PuNi3-type GdFe3 (R-3m)
functional: r²SCAN
lightness in the CIE L*a*b* color space: 79
a* value: 1
color parameter b*: 3
CIELAB chroma C*: 3

Ru5Si3(010)/CaF2(110) interface
functional: r2SCAN+rVV10
shortest film–substrate distance: 2.24 Å
interface dipole potential step ΔV: 1.74 eV

C16H17N (P21)
functional: r2SCAN+rVV10
EFG Vzz (N): -8.09 ×10²¹ V/m²
EFG asymmetry parameter η at the N site: 0.77
unsigned quadrupole coupling constant (QCC) of N: 4.00 MHz
max. NQR freq. (N): 3.76 MHz

TaMo2O6 (P42nm)
functional: r2SCAN+U
remark: has imaginary modes; without LO-TO splitting
ω_max(Γ): 808 1/cm

K2CoAgH6 (P-3m1)
functional: r²SCAN
unsigned quadrupole coupling constant (QCC) of Co: 18.2 MHz
max. NQR freq. (Co): 3.90 MHz
EFG Vzz (Ag): -21.2 ×10²¹ V/m²
EFG asymmetry parameter η at the Ag site: 0.00
EFG Vzz (H): 0.94 ×10²¹ V/m²
EFG asymmetry parameter η at the H site: 0.12

Ba2ZnTeO6 (R-3m), p-type transport
functional: r2SCAN+SOC
(S²σ/τ)_max at T = 300 K: 21 ×10¹⁰ W/(m K² s)
(S²σ/τ)_max at T = 600 K: 25 ×10¹⁰ W/(m K² s)
(S²σ/τ)_max at T = 900 K: 26 ×10¹⁰ W/(m K² s)

Mg5PdIn (P4/mmm)
functional: r²SCAN
ΔHf: -0.30 eV per atom

HgPbO3 (R-3)
functional: MACE-MPA-0 (machine-learned potential)
lowest optical phonon frequency at Γ (imaginary shown as negative): 59.35 1/cm

a-(HfO2)0.45(SiO2)0.28(MgO)0.18(TiO2)0.09
functional: r2SCAN+rVV10
remark: a learned potential made the glass
volumetric mass density: 6.05 g/cm^3

FrGdHgS3 (Cmcm)
functional: r2SCAN+rVV10
maximum sphere-projected spin moment: 6.96 μ_B
energy by which the best altermagnetic configuration is favored over the best non-altermagnetic one: -1.3 meV per magnetic atom

Bi2GeO5 (Cmc21)
functional: PET-OMAD-S (machine-learned potential)
volume: 14.4 A^3/atom
measured: volume 14.46 Å³/atom (diffraction)

Y2Ru3Al (R-3m)
functional: r2SCAN+SOC
orbital contribution to the Y magnetic moment with spins oriented along the c axis: -0.002 μ_B